DFT results

At the PET-OMat-S (machine-learned potential) level, a neutral mercury self-interstitial in Cd1 Hg1 Mg1 Te3 [P-4m2, no. 115] (24-atom cell, from the pure elements) shows a defect formation energy of 1.32 eV.
According to r2SCAN, Ga2 Rh1 V1 [P4/mmm, no. 123] has a net moment of 0.00 μB/atom.
According to r2SCAN, Ga1 O7 Pm2 Sb1 [Imma, no. 74] (remark: 4f levels left out) has an energy above hull of 8 meV/atom, a density of 7.06 g/cm³ and a formation energy with spin-orbit coupling of -2.742 eV/atom.
According to r2SCAN, O2 Rb1 Sb1 [C2/c, no. 15] has a lowest optical phonon at the zone centre (negative if imaginary) of 58.89 cm⁻¹, a mean electronic relative permittivity of 3.390 and a long-wavelength refractive index (mean over directions) of 1.841.
At the r2SCAN+rVV10 level, Hg1 In2 Ir1 [P4_2/mnm, no. 136] shows a shear modulus of 54 GPa and a Young's modulus of 138 GPa.
According to r2SCAN+SOC, electrons in ThGeTe [I4/mmm] (remark: The undoped crystal's own electrons and holes change the coefficient by 10 μV/K or more up to 10²¹ per cm³ at 300 K, up to 10²¹ at 600 K and up to 10²¹ at 900 K, and the second set's often at heavier doping and lower temperature too. Those values hang on the overlap, and on giving electrons and holes the same relaxation time. r2SCAN can close a real gap. HSE06 gives these bands no gap) has a Seebeck coefficient at 300 K (doping 1e+21 per cm³) of -36 μV/K.
According to r2SCAN+U shifted to the HSE06 gap, Cd2 F6 Ni1 [P4_2/mnm, no. 136] has a refractive index at 589 nm (across c) of 1.55 and a refractive index at 589 nm (along c) of 1.58.
According to HSE06, fluorite-type cobalt disilicide has a volume of 12.4 Å³/atom. In the lab, it shows a volume of 12.87 Å³/atom (diffraction).
According to r2SCAN, Mg1 Pd1 Sn1 [F-43m, no. 216] has an electron phonon coupling lambda of 0.34, a three lowest branches share of lambda of 55 %, a superconducting temperature of 0.00 K, a superconducting temperature anisotropic of 0.00 K, a Sommerfeld coefficient with phonon enhancement of 3.9 mJ/(K² mol of formula units) and a states of both spins at Fermi level of 0.42 per eV per atom.
According to r2SCAN, nickel cobalt sulfide (NiCo2S4) [Fd-3m, no. 227] has a colour CIELAB (L*) of 78, a colour CIELAB (a*) of -5, a colour CIELAB (b*) of 6 and a colour CIELAB (C*) of 8.
At the PBEsol+SOC level, Sr2TiPt4Ga3 [P-4m2] shows a density of states within about 0.2 eV of the Fermi level of 0.627 states/eV per atom.
At the r2SCAN level, Rh8SbTe2 [Immm] shows a calculated band gap with spin-orbit coupling of 0.00 eV.
According to r2SCAN+rVV10, monoclinic MoO2(010) on top of Li2S(110), lattice match 2 (remark: this method failed a lab check: work of separation) has a work of separation of 1.01 J/m².
According to r2SCAN, In1 Pd2 Y6 [Immm, no. 71] has an electrons per atom (filled shells, Y 4d) of 2.0, a band centre from the Fermi level (filled shells, Y 4d) of -1.52 eV, an electrons per atom (filled shells, Pd 4d) of 9.2, a band centre from the Fermi level (filled shells, Pd 4d) of -3.71 eV, an electrons per atom (filled shells, In 5s) of 1.2 and a band centre from the Fermi level (filled shells, In 5s) of -5.76 eV.
At the r2SCAN level, ilmenite-type ZnGeO3 [R-3] (temperature: 300, grain: 20) shows a lattice thermal conductivity along c at 300 K by the Boltzmann equation in r2SCAN of 7.29 W/(m K).
According to HISS, Au6 Hf1 Mn1 [C2/m, no. 12] (+3.6% uniaxial strain along [010]) has a volume of 17.8 Å³/atom.
At the r2SCAN+rVV10 level, Br6 Li2 Na1 Sb1 [R3, no. 146] shows an energy of formation of -1.30 eV/atom.
At the HSE06 level, an oxygen monovacancy in Ba4 O8 Rh1 Sb1 [Cmmm, no. 65] (site 4j at 0 0.35 0.5) (remark: further charges may be stable) shows a transition level above valence band (+2/+1) of 0.05 eV, a transition level below conduction band (+2/+1) of 1.80 eV, a transition level above valence band (+1/0) of 0.19 eV and a transition level below conduction band (+1/0) of 1.65 eV.
At the r2SCAN+rVV10 level, Ba1 Pd1 Sr1 Zn1 [R3m, no. 160] shows a field gradient Vzz (Zn) of 7.42 ×10²¹ V/m², a field gradient's asymmetry (Zn) of 0.00, a quadrupole coupling size (Zn) of 21.9 MHz and a highest NQR line (Zn) of 6.56 MHz.
According to HSE06+SOC, electrons in BaHfV2O8 [P-3m1] has a Seebeck coefficient at 600 K (doping 1e+18 per cm³) of -673 μV/K, a Seebeck coefficient at 600 K (doping 1e+19 per cm³) of -475 μV/K, a Seebeck coefficient at 600 K (doping 1e+20 per cm³) of -284 μV/K and a Seebeck coefficient at 600 K (doping 1e+21 per cm³) of -127 μV/K.
At the r2SCAN level, Pd2 Y3 Zn7 [R-3m, no. 166] shows a wavelength (dip in reflectance) of 440 nm and a reflectance (dip in reflectance) of 36 %.
At the r2SCAN level, a neutral nitrogen monovacancy (next to 1 In, 4 Sc and 1 Y) in In1 N4 Sc2 Y1 [C2/m, no. 12] (32-atom cell) shows a calculated widest gap near the Fermi level of 1.020 eV and a calculated gap between filled and empty levels of 0.000 eV.
At the HSE03 level, Ni4 Sb1 Zr1 [F-43m, no. 216] (-1.2% biaxial strain in the (001) plane) shows a density of states within about 0.2 eV of the Fermi level of 0.136 states/eV per atom, a spin polarisation near the Fermi level of -4.30 % and a largest spin moment on one atom of 0.458 μB.
According to SevenNet-l3i5 (machine-learned potential), K1 Nb2 O6 Rb1 [Amm2, no. 38] (1 + 1 superlattice) has a shear modulus (Hill average) of 46.07 GPa, a Young's modulus (Hill average) of 118.7 GPa, a Poisson's ratio (Hill average) of 0.288, a longitudinal speed of sound in a polycrystal of 5.680 km/s, a transverse speed of sound in a polycrystal of 3.098 km/s and an elastic Debye temperature of 426.2 K.